Ca₃Ga₂Ge₄ (space group No. 12) by r²SCAN => electrons per atom (filled shells, Ga 4s) 1.1, band centre from the Fermi level (filled shells, Ga 4s) -7.14 eV, electrons per atom (filled shells, Ga 4p) 2.2, band centre from the Fermi level (filled shells, Ga 4p) -4.40 eV, electrons per atom (filled shells, Ge 4s) 1.5, band centre from the Fermi level (filled shells, Ge 4s) -8.67 eV
Ag₂CdSiTe₃S (space group No. 8) by HSE06+D3 => formation energy -0.2 eV/atom
Sr₂Ru₂As₂N (space group No. 12) by r²SCAN => electrons per atom (filled shells, Ru 4d) 7.2, band centre from the Fermi level (filled shells, Ru 4d) -3.10 eV, electrons per atom (filled shells, As 4s) 1.7, band centre from the Fermi level (filled shells, As 4s) -11.79 eV, electrons per atom (filled shells, As 4p) 3.9, band centre from the Fermi level (filled shells, As 4p) -3.86 eV
Zn₃BeTe₄ (space group No. 121) by r2SCAN and r2SCAN+rVV10 (remark: signs depend on the cell's orientation) => ions' part of the Pockels coefficient (r63) 0.08 pm/V, ions' part of the Pockels coefficient (r41) 0.04 pm/V
Hf–O glass (33.3 at.% Hf and 66.7 at.% O), Pb_Hf by HSE06 (remark: this method failed its lab check; a learned potential made the glass) => standard deviation over sites of the transition level above valence band (+1/0) 0.16 eV, standard deviation over sites of the transition level above valence band (0/-1) 0.24 eV, standard deviation over sites of the transition level above valence band (-1/-2) 0.31 eV, standard deviation over sites of the transition level above valence band (0/-2) 0.23 eV
Cs₃AuPo (space group No. 176) by r2SCAN+rVV10 => permittivity at 633 nm (ε1) 4.3, permittivity at 633 nm (ε2) 0.67
BeCd₃Te₄ (space group No. 121), applied [100]–[001] shear of +1.12% by PET-MAD-S 1.6 (machine-learned potential) => energy relative to the unstrained cell 0.250 meV/atom, shear stress 0.247 GPa
ordered CuIn₀.₅Ga₀.₅S₂ (space group No. 82), Si_Ga, in the growth limit that most favours this defect by r2SCAN with HSE06 band edges => formation energy with Fermi level at valence band top (charge +1) -0.50 eV, formation energy with Fermi level at valence band top (charge 0) 1.15 eV
amorphous As14Si7S79 by a learned potential => density 2.222 g/cm³, number density 35.422 atoms/nm³, mean coordination 2.281
CdHf₃N₄ (space group No. 221) by LDA => lowest optical phonon at the zone centre (negative if imaginary) 107.2 cm⁻¹
NbPt (space group No. 38) by r²SCAN => volume 17 Å³/atom
YCu₂Ga (space group No. 194) by r²SCAN => field gradient Vzz (Ga) 8.57 ×10²¹ V/m², field gradient's asymmetry (Ga) 0.00, quadrupole coupling size (Ga) 35.4 MHz, highest NQR line (Ga) 17.7 MHz
MgZrAgSn (space group No. 47) by r²SCAN => field gradient Vzz (Mg) 1.47 ×10²¹ V/m², field gradient's asymmetry (Mg) 0.76, quadrupole coupling size (Mg) 7.09 MHz, highest NQR line (Mg) 1.95 MHz, field gradient Vzz (Zr) -1.39 ×10²¹ V/m², field gradient's asymmetry (Zr) 0.40
Sb2Se2Te (space group R-3m), As substituting for Se, 1 in 14 by HSE06+D3(BJ) => theoretical gap between filled and empty levels 0.000 eV
Sc₂Cu₆Ge (space group No. 12), ε_[100] = -1.5%, uniaxial by r²SCAN (remark: doubtful) => energy relative to the unstrained cell 1.723 meV/atom
Mg2SiTe4 (space group I-4) by r²SCAN => shear modulus 15 GPa, Young's modulus 38 GPa
Ta₁₁Al₄ (space group No. 10) by r²SCAN => states at the Fermi level per eV per atom of its element (Ta 5d) 0.74, states at the Fermi level per eV per atom of its element (Al 3p) 0.12
CuZrS3 (space group P21/m) by r²SCAN => mean Bader charge (Cu) 0.74 e, mean Bader charge (Zr) 2.14 e, mean Bader charge (S) -0.96 e
PtS (space group P42/mmc) by revPBE+D3 => volume 18 Å³/atom; vs experiment: volume 18.36 Å³/atom (diffraction)
AlPSe₄ (space group No. 82) by diffusion Monte Carlo on cohesion (with LDA's fixed nodes) => cohesive energy by diffusion Monte Carlo 3.37 eV per atom
ZnSn₀.₁₂₅Si₀.₈₇₅As₂ (space group No. 122), substitutionally disordered alloy by HSE06 => theoretical band gap 1.7 eV
MgAl₂TiO₆ (space group No. 146), Mg_Al, site at 0 0 0.71, multiplicity 3, Wyckoff letter a by HSE06 (remark: further charges may be stable) => transition level above valence band (0/-1) 0.74 eV, transition level below conduction band (0/-1) 4.50 eV
Hf₂Zr₂Al₃ (space group No. 191), Ta_Zr, 1 of 12 replaced by r²SCAN => substitution energy 0.8 eV
CaCoAs₂O₇ (space group No. 14) by r2SCAN+U and HSE06 => highest polar longitudinal frequency 949 cm-1
indium antimonate (InSbO₄) (space group No. 63) by r²SCAN => bulk modulus 64 GPa
Mn₂Pd₆Pt (space group No. 12) by r²SCAN => net magnetic moment 0.0 μB/atom
Mn₃Pt (space group No. 115), ε = +1.6% along [100], all other strain components zero by SevenNet-0 (machine-learned potential) (remark: doubtful) => energy relative to the unstrained cell 2.745 meV/atom, uniaxial stress, positive in tension 4.069 GPa
Na₄CmO₄ (space group No. 12) by r²SCAN => nearest neighbours (Cm–O) 2.13 Å, nearest neighbours (Na–O) 2.26 Å
Y₂GaSi (space group No. 11) by r²SCAN => elastic constant (C11) 171 GPa, elastic constant (C12) 32.7 GPa, elastic constant (C13) 45.5 GPa, elastic constant (C22) 172 GPa, elastic constant (C23) 47.5 GPa, elastic constant (C33) 147 GPa
ordered Ga₀.₂Al₀.₈Sb (space group No. 44), Sb_Ga by DD-RSH-CAM => transition level above valence band (+2/+1) 0.58 eV, transition level below conduction band (+2/+1) 1.06 eV, transition level above valence band (+1/0) 0.98 eV, transition level below conduction band (+1/0) 0.66 eV
Cs₂PdP₂ (space group No. 63) by TASK => theoretical excess of the least direct gap over the band gap in TASK 0.04 eV
Ta₃Fe₆ZnGeSb (space group No. 44), double counting: fixed, bands: pbesol, kelvin: 600 by PBEsol+DMFT at 600 K with a fixed double counting, paramagnetic => paramagnet's gap by DMFT 0.0 eV, mass enhancement by DMFT 2.05, electronic heat capacity coefficient γ by DMFT, per formula unit 68.0 mJ/(mol K²), paramagnet's largest lasting local moment along one axis by DMFT 0.64 μB, largest instantaneous local moment along one axis by DMFT 1.77 μB